Calculated properties

Within r2SCANh, B6 Eu1 in Pm-3m is found to have an isotropic shear modulus of 118 GPa, a polycrystalline elastic modulus E of 284 GPa, an orientation-averaged Poisson's ratio of 0.198, a C11 of 454 GPa, a C12 of 8.6 GPa and a C13 of 8.6 GPa. As measured, B6 Eu1 (Pm-3m) has a C11 of 415 GPa (single crystal, 200 K, ultrasonic) and a C12 of 42 GPa (single crystal, 200 K, ultrasonic).
Within vdW-DF3-opt2, In1 Sb1 is found to have an isotropic shear modulus of 19.3 GPa, a polycrystalline elastic modulus E of 49.8 GPa, an orientation-averaged Poisson's ratio of 0.290, a C11 of 56.4 GPa, a C12 of 31.0 GPa and a C13 of 31.0 GPa. Measurements on In1 Sb1 (F-43m) find a shear modulus of 23 GPa (isotropic average), a Young's modulus of 61.9 GPa (zincblende, isotropic polycrystal average), a Poisson's ratio of 0.27 (sphalerite), a C11 of 67.2 GPa (ZnS type, single crystal, adiabatic) and a C12 of 36.49 GPa (zincblende, single crystal, 298 K, adiabatic).
Mn3Al2Si3O12 in Ia-3d was studied in vdW-DF2, where its isotropic shear modulus equals 79.2 GPa, its polycrystalline elastic modulus E equals 202 GPa, its orientation-averaged Poisson's ratio equals 0.277, its C11 equals 260 GPa, its C12 equals 96.1 GPa and its C13 equals 96.1 GPa. Experiment gives it a shear modulus of 96.3 GPa (Brillouin scattering), a Poisson's ratio of 0.274 (garnet, 298 K, Hill average from single-crystal constants, resonance), a C11 of 310 GPa (295 K, Brillouin scattering) and a C12 of 113.5 GPa (spessartite, garnet, single crystal, 298 K, 95 mol% spessartite).
xenotime TmPO4 was studied in revTPSS, where its isotropic shear modulus equals 69.2 GPa, its polycrystalline elastic modulus E equals 180 GPa, its orientation-averaged Poisson's ratio equals 0.301, its C11 equals 282 GPa, its C12 equals 30.3 GPa and its C13 equals 98.4 GPa. When it is measured, the Young's modulus is 162 GPa (polycrystal, 98% dense) and the Poisson's ratio is 0.303 (polycrystal, 98% dense).
Within r²SCAN, As1 Ce1 Rh1 in Pnma is found to have an isotropic shear modulus of 31.9 GPa, a polycrystalline elastic modulus E of 86.8 GPa, an orientation-averaged Poisson's ratio of 0.362, a C11 of 113 GPa, a C12 of 55.1 GPa and a C13 of 72.7 GPa.